Calculated properties

Task: estimate the PBEsol, harmonic result for ThPd₂Ge₂ (I4/mmm) (element: Ge).
Answer: top-to-bottom frequency ratio of the lowest-lying gap in the PBEsol phonon spectrum (1 when there is no gap) 1.16, zero-point vibrational energy calculated with PBEsol 24.7 meV per atom, vibrational contribution to the entropy at T = 298 K from DFT-PBEsol 200.0 J/(mol K), phonon band centre of the Ge sublattice (DFT-PBEsol) 177 cm^-1, germanium mean force constant ⟨F⟩ calculated with PBEsol 152 N/m and DFT-PBEsol per-axis ⟨u²⟩^(1/2) of Ge at T = 0 K 0.0415 Å

Task: estimate the GGA-PBEsol result for Nb2AsP3 (Cm).
Answer: directionally averaged linear coefficient of thermal expansion (CTE) at room temperature 5.712 ppm/°C, Grüneisen coefficient at a temperature of 300 K 1.201, isobaric heat capacity at room temperature 131.46 J/(mol K) and entropy (298.15 K) 136.50 J/(mol K)

Task: estimate the r2SCAN, harmonic, at constant volume result for SrZnPH (P4/nmm).
Answer: harmonic vibrational heat capacity at 298 K calculated with r2SCAN 76.8 J/(mol K)

Task: estimate the GGA-PBEsol result for TiRh3 (Pm-3m).
Answer: lowest optical phonon frequency at Γ (imaginary shown as negative) 173.7 cm^-1, directionally averaged linear coefficient of thermal expansion (CTE) at room temperature 8.208 ppm/°C, Grüneisen coefficient at a temperature of 300 K 2.211, isobaric heat capacity at room temperature 97.44 J/(mol K) and entropy (298.15 K) 122.04 J/(mol K)

Task: estimate the DFT-LDA result for ordered Zn₀.₅Cd₀.₅Te (P4̄m2).
Answer: directionally averaged linear coefficient of thermal expansion (CTE) at room temperature 6.270 ppm/°C, Grüneisen coefficient at a temperature of 300 K 0.712, isobaric heat capacity at room temperature 48.50 J/(mol K) and entropy (298.15 K) 86.68 J/(mol K)

Task: estimate the a learned potential, harmonic, at constant volume, on a structure that the potential relaxed and DFT didn't result for Li₂WO₄·H₂O (P2₁).
Answer: MLIP harmonic C_V(298 K) 161 J/(mol K)

Task: estimate the PBEsol, harmonic result for In₂S₃ (R3̄c).
Answer: vibrational contribution to the entropy at T = 298 K from DFT-PBEsol 163.5 J/(mol K), PBEsol-calculated frequency of the lowest-lying cell-doubling phonon (negative for an unstable mode) 50 cm^-1, highest zone-centre vibrational frequency in PBEsol neglecting LO–TO splitting 333 cm^-1, average phonon frequency (PBEsol) 185 cm^-1, zero-point vibrational energy calculated with PBEsol 34.4 meV per atom and top-to-bottom frequency ratio of the lowest-lying gap in the PBEsol phonon spectrum (1 when there is no gap) 1
Experiment gives In2S3 (I41/amd) a standard entropy of 163.6 J/(mol K) (298.15 K). Experiment gives In2S3 (beta, I41/amd) a highest zone-centre phonon of 368 cm⁻¹ (300 K, Raman).

Task: estimate the GGA-PBEsol result for ordered Cd₀.₂₅Hg₀.₇₅Te (P4̄3m).
Answer: directionally averaged linear coefficient of thermal expansion (CTE) at room temperature 5.610 ppm/°C, Grüneisen coefficient at a temperature of 300 K 0.598, isobaric heat capacity at room temperature 49.08 J/(mol K) and entropy (298.15 K) 103.42 J/(mol K)

Q: What does GGA-PBEsol give for alpha-Sn (Fd3̄m) (under 2 GPa pressure)?
A: The directionally averaged linear coefficient of thermal expansion (CTE) at room temperature is 2.736 ppm/°C, the Grüneisen coefficient at a temperature of 300 K is 0.352, the isobaric heat capacity at room temperature is 24.11 J/(mol K) and the entropy (298.15 K) is 43.54 J/(mol K).
In experiments on Sn (I41/amd) at ambient pressure, the Grüneisen parameter is 2.25 (298 K, from compiled expansion). In experiments on Sn (grey, Fd-3m) at ambient pressure, the heat capacity is 25.8 J/(mol K) (298 K) and the standard entropy is 44.14 J/(mol K) (298 K). In experiments on Sn (α, diamond, Fd-3m) at ambient pressure, the linear thermal expansion coefficient is 5.4 10⁻⁶/K.

Q: What does r2SCAN, harmonic, at constant volume give for Ba₃Lu₂Hf₃O₁₂ (R3)?
A: The harmonic vibrational heat capacity at 298 K calculated with r2SCAN is 412 J/(mol K).

Q: What does a learned potential, harmonic, at constant volume, on a structure that the potential relaxed and DFT didn't give for SrCaPb (Pnma) (element: Sr)?
A: The MLIP harmonic C_V(298 K) is 72.9 J/(mol K).

Task: estimate the PET-OMAD-S (machine-learned potential) result for CuPt-ordered In₀.₅Ga₀.₅As (R3m).
Answer: lowest optical phonon frequency at Γ (imaginary shown as negative) 43.60 cm^-1, directionally averaged linear coefficient of thermal expansion (CTE) at room temperature 5.272 ppm/°C, α_⊥c(300 K) 2.869 ppm/°C, c-axis coefficient of thermal expansion (CTE) at room temperature 10.08 ppm/°C, Grüneisen coefficient at a temperature of 300 K 0.588 and isobaric heat capacity at room temperature 47.38 J/(mol K)

Q: What does GGA-PBEsol give for L21 ScNi₂Ga?
A: The lowest optical phonon frequency at Γ (imaginary shown as negative) is 130.8 cm^-1, the directionally averaged linear coefficient of thermal expansion (CTE) at room temperature is 14.04 ppm/°C, the Grüneisen coefficient at a temperature of 300 K is 2.083, the isobaric heat capacity at room temperature is 97.92 J/(mol K) and the entropy (298.15 K) is 131.20 J/(mol K).

Task: estimate the PET-OMAD-S (machine-learned potential) result for cubic Laves phase LaAl₂.
Answer: lowest optical phonon frequency at Γ (imaginary shown as negative) 83.21 cm^-1, directionally averaged linear coefficient of thermal expansion (CTE) at room temperature 12.28 ppm/°C, Grüneisen coefficient at a temperature of 300 K 1.245, isobaric heat capacity at room temperature 71.85 J/(mol K) and entropy (298.15 K) 105.09 J/(mol K)
Experiment gives it a heat capacity of 73.71 J/(mol K) (298 K) and a standard entropy of 98.76 J/(mol K) (298 K).

Task: estimate the GGA-PBEsol result for MgCu₂ (Fd3̄m).
Answer: lowest optical phonon frequency at Γ (imaginary shown as negative) 111.8 cm^-1, directionally averaged linear coefficient of thermal expansion (CTE) at room temperature 15.30 ppm/°C, Grüneisen coefficient at a temperature of 300 K 1.712, isobaric heat capacity at room temperature 72.48 J/(mol K) and entropy (298.15 K) 94.50 J/(mol K)
When it is measured, the heat capacity is 73.41 J/(mol K) (290 to 373 K, mean over 17-100 C) and the standard entropy is 97.9 J/(mol K) (cubic, 298 K).

Q: What does PET-OMAD-S (machine-learned potential) give for zinc-blende InSb (F-43m)?
A: The directionally averaged linear coefficient of thermal expansion (CTE) at room temperature is 0.300 ppm/°C, the Grüneisen coefficient at a temperature of 300 K is 0.036, the isobaric heat capacity at room temperature is 48.34 J/(mol K) and the entropy (298.15 K) is 87.60 J/(mol K).
Experiment gives it a linear thermal expansion coefficient of 4.8 10⁻⁶/K (sphalerite), a Grüneisen parameter of 0.56 (high-temperature value, thermal expansion), a heat capacity of 11.673 cal/(mol K) (298 K) and a standard entropy of 86.2 J/(mol K) (298.15 K, evaluated compilation).

Task: estimate the GGA-PBEsol result for rock-salt HfC (Fm-3m).
Answer: directionally averaged linear coefficient of thermal expansion (CTE) at room temperature 5.349 ppm/°C, Grüneisen coefficient at a temperature of 300 K 1.601, isobaric heat capacity at room temperature 37.90 J/(mol K) and entropy (298.15 K) 38.86 J/(mol K)
In the lab, HfC (Fm-3m) shows a linear thermal expansion coefficient of 6.66 10⁻⁶/K, a heat capacity of 34.4 J/(mol K) (298.15 K) and a standard entropy of 39.5 J/(mol K) (cubic, 298 K).

Q: What does a learned potential, quasi-harmonic to first order, at constant pressure, on a structure that the potential relaxed and DFT didn't give for Mg₂Rh₂Ge (P4/mbm)?
A: The heat capacity at constant pressure at 300 K by a learned potential is 117.0 J/(mol K).

Task: estimate the PET-OMAD-S (machine-learned potential) result for WC-type MoC (under 2.5 GPa pressure).
Answer: entropy (298.15 K) 27.80 J/(mol K)
Experimentally, MoC (phase not stated) at ambient pressure has a standard entropy of 36.67 J/(mol K) (298 K).

Task: estimate the a learned potential, harmonic, at constant volume, on a structure that the potential relaxed and DFT didn't result for W₃Rh₁₂Te (P6̄m2) (element: Te).
Answer: MLIP harmonic C_V(298 K) 376 J/(mol K)

Task: estimate the GGA-PBEsol result for TiS (P6̄m2).
Answer: entropy (298.15 K) 38.52 J/(mol K)
In the lab, TiS (P63/mmc) shows a standard entropy of 13.5 cal/(mol K) (298 K).

Q: What does PET-OMAD, quasi-harmonic to first order, at constant pressure (on a structure that the potential relaxed and DFT didn't) give for LiNbTe₂ (P6₃/mmc)?
A: The heat capacity at constant pressure at 300 K by a learned potential is 94.4 J/(mol K).

Task: estimate the GGA-PBEsol result for rock-salt SrS (Fm-3m).
Answer: directionally averaged linear coefficient of thermal expansion (CTE) at room temperature 13.37 ppm/°C, Grüneisen coefficient at a temperature of 300 K 1.449, isobaric heat capacity at room temperature 48.10 J/(mol K) and entropy (298.15 K) 67.92 J/(mol K)
Experiment gives it a linear thermal expansion coefficient of 14 10⁻⁶/K (rock salt, 298 K), a heat capacity of 48.7 J/(mol K) (298 K) and a standard entropy of 68.2 J/(mol K) (298.15 K, evaluated compilation).

Task: estimate the GGA-PBEsol result for CdO (Fm3̄m).
Answer: directionally averaged linear coefficient of thermal expansion (CTE) at room temperature 12.76 ppm/°C, Grüneisen coefficient at a temperature of 300 K 1.965, isobaric heat capacity at room temperature 45.72 J/(mol K) and entropy (298.15 K) 57.04 J/(mol K)
When CdO (Fm-3m) is measured, the linear thermal expansion coefficient is 14.33 10⁻⁶/K (305 to 1005 K), the heat capacity is 42.97 J/(mol K) (298 K) and the standard entropy is 54.8 J/(mol K) (298.15 K, evaluated compilation).

Task: estimate the PET-OMAD-S (machine-learned potential) result for Be (P6₃/mmc).
Answer: entropy (298.15 K) 8.968 J/(mol K)
Measurements on it find a standard entropy of 2.26 cal/(mol K) (298 K).

Q: What does PBEsol, harmonic give for UO2Cl2 (C2/m)?
A: The top-to-bottom frequency ratio of the lowest-lying gap in the PBEsol phonon spectrum (1 when there is no gap) is 1.26, the zero-point vibrational energy calculated with PBEsol is 47.2 meV per atom, the vibrational contribution to the entropy at T = 298 K from DFT-PBEsol is 170.0 J/(mol K) and the constant-volume heat capacity at 298 K (PBEsol, harmonic approximation) is 106.0 J/(mol K).
As measured, UO2Cl2 (Pnma) has a standard entropy of 150.5 J/(mol K) (298.15 K) and a heat capacity of 107.9 J/(mol K) (298.15 K).

Task: estimate the PET-OMAD-S (machine-learned potential) result for ordered Mg₀.₅Cd₀.₅Te (R3m).
Answer: lowest optical phonon frequency at Γ (imaginary shown as negative) 28.20 cm^-1, directionally averaged linear coefficient of thermal expansion (CTE) at room temperature 8.383 ppm/°C, Grüneisen coefficient at a temperature of 300 K 0.809, isobaric heat capacity at room temperature 48.18 J/(mol K) and entropy (298.15 K) 86.66 J/(mol K)

Task: estimate the GGA-PBEsol result for CaCN₂ (R3̄m).
Answer: lowest optical phonon frequency at Γ (imaginary shown as negative) 249.2 cm^-1, α_⊥c(300 K) 13.51 ppm/°C, isobaric heat capacity at room temperature 68.92 J/(mol K) and entropy (298.15 K) 71.56 J/(mol K)
As measured, CaCN2 (R-3m) has a heat capacity of 83.2 J/(mol K) (F5_1, 298 K) and a standard entropy of 81.6 J/(mol K) (F5_1, 298 K).

Q: What does PBEsol, harmonic give for K₄ZnP₂ (R3̄m)?
A: The upper edge of the PBEsol phonon spectrum is 438 cm^-1, the PBEsol minimum phonon frequency ω_min (negative if imaginary, otherwise set to 0) is 0 cm^-1, the lowest ω_opt(Γ) (PBEsol, negative if imaginary) is 53 cm^-1, the constant-volume heat capacity at 298 K (PBEsol, harmonic approximation) is 166.6 J/(mol K), the phonon band centre of the K sublattice (DFT-PBEsol) is 99 cm^-1 and the DFT-PBEsol per-axis ⟨u²⟩^(1/2) of K at T = 298 K is 0.178 Å.

Task: estimate the GGA-PBEsol result for 2H-ScCuO2 (P63/mmc).
Answer: lowest optical phonon frequency at Γ (imaginary shown as negative) 51.88 cm^-1, directionally averaged linear coefficient of thermal expansion (CTE) at room temperature 2.500 ppm/°C, α_⊥c(300 K) 5.773 ppm/°C, c-axis coefficient of thermal expansion (CTE) at room temperature -4.047 ppm/°C, Grüneisen coefficient at a temperature of 300 K 0.406 and isobaric heat capacity at room temperature 78.76 J/(mol K)

Task: estimate the a learned potential, quasi-harmonic to first order, at constant pressure, on a structure that the potential relaxed and DFT didn't result for Ca₃Mg₄Ir₃ (Im3̄m).
Answer: heat capacity at constant pressure at 300 K by a learned potential 237 J/(mol K)

Q: What does PET-MAD corrected by r2SCAN, by thermodynamic integration give for C15 YAl₂?
A: The temperature of fusion (T_fus) is 1850 K, the latent heat of melting from a potential corrected by density functional theory is 91.8 kJ/mol and the volume change on melting (DFT-corrected potential) is 12.4 %.
Measurements on it find a melting point of 1455 °C, or 1728 K (congruent).